Calculated properties

With GGA-PBEsol, we obtain for CsRhTe₂ (space group R3̄m) a bulk modulus of 46 GPa.
With a search for hops corrected in HSE06 (with a learned potential, which alone relaxed some or all structures), we obtain for BaHf(BO3)2 (space group R-3c) (remark: here with no correction for the supercell's size) a migration barrier for interstitial Cu along the easiest path, by HSE06 of 0.146 eV.
With LAK, we obtain for orthorhombic yttrium orthoferrite a volume of 12 Å³ per atom. In the lab, YFeO3 (Pnma) shows a volume of 11.19 Å³/atom (diffraction).
With HSE, we obtain for a (0 1 0) slab of In₃Al₂P₃Sb₂ (space group Cm) (film thickness 4.2 Å) a surface ionization energy of 5.7 eV.
Calculations on AgCuTl₂S₄ (space group I4̄2m) with HSE yield a theoretical band gap of 0.2 eV.
Calculations on monolayer GaSe supported on Ni (111) with r²SCAN+rVV10 yield a unrelaxed work of separation of 0.932 J/m², a spacing of 2.235 Å, a work function of the contact of 4.975 eV and a change of vacuum level on adding the sheet of -0.751 eV.
Calculations on Sb-121 Mossbauer data on Hf₄C₂SbTe (space group P6̄m2) with r²SCAN yield an isomer shift against InSb (Sb) of 0.81 mm/s, a quadrupole coupling (Sb) of 5.70 mm/s, a field gradient Vzz (Sb) of -13.0 ×10²¹ V/m² and a field gradient's asymmetry (Sb) of 0.00.
With r²SCAN+rVV10, we obtain for Rb₅ICl₄ (space group C2/m) a mean Bader charge (Rb) of 0.85 e, a mean Bader charge (I) of -0.80 e and a mean Bader charge (Cl) of -0.86 e.
Calculations on K₂LiAlP₂ (space group Ibam) with r²SCAN yield an electrons per atom (filled shells, K 3p) of 6.0, a band centre from the valence band top (filled shells, K 3p) of -14.52 eV, an electrons per atom (filled shells, Al 3p) of 1.9, an electrons per atom (filled shells, P 3p) of 4.5 and a band centre from the valence band top (filled shells, P 3p) of -1.63 eV.
With r²SCAN, we obtain for Mn2Au3Zn (space group Cmmm) a field gradient Vzz (Zn) of -0.54 ×10²¹ V/m², a field gradient's asymmetry (Zn) of 0.20, a quadrupole coupling size (Zn) of 1.58 MHz and a highest NQR line (Zn) of 0.470 MHz.
Calculations on Y₂RhAl₈ (space group P4/mmm) with r²SCAN yield a formation energy of -0.6 eV per atom.
With a dielectric-dependent hybrid with spin–orbit coupling, we obtain for YLuO3/SrZrO3 on BaSn0.5Ti0.5O3(001) a hole barrier from the first layer into the second of 0.954 eV, a theoretical first layer's gap of 6.36 eV and a theoretical second layer's gap of 5.91 eV.
With r²SCAN+rVV10, we obtain for amorphous C58H42 at 1.526 g/cm³ (remark: a learned potential made the glass) a Cahill-Pohl minimum thermal conductivity at 300 K of 1.6 W/(m K), a Cahill-Pohl minimum thermal conductivity at high temperature of 2.1 W/(m K), a longitudinal speed of sound of 7.25 km/s and a transverse speed of sound of 3.97 km/s.
Calculations on KPuO4 (space group C2/c) with r²SCAN+U yield an electrons per atom (filled shells, K 3p) of 6.0, a band centre from the valence band top (filled shells, K 3p) of -11.30 eV, an electrons per atom (filled shells, Pu 6d) of 1.6, a band centre from the valence band top (filled shells, Pu 6d) of -3.22 eV, an electrons per atom (filled shells, Pu 5f) of 4.8 and a band centre from the valence band top (filled shells, Pu 5f) of -1.68 eV.
Calculations on MnTa2Se6 (space group C2/m) with r²SCAN+rVV10 yield a sizes of spin moments (with spin-orbit coupling, Mn) of 3.41 μB, a sizes of spin moments (with spin-orbit coupling, Ta) of 0.19 μB and a net spin moment (with spin-orbit coupling) of 3.80 μB per formula unit.
With HSE06 with spin–orbit coupling, we obtain for Ca2Bi (space group I4/mmm) a undoped Seebeck coefficient with scattering by density of states (300 K) of -560 μV/K, a undoped Seebeck coefficient with scattering by density of states (600 K) of -399 μV/K and a undoped Seebeck coefficient with scattering by density of states (900 K) of -302 μV/K.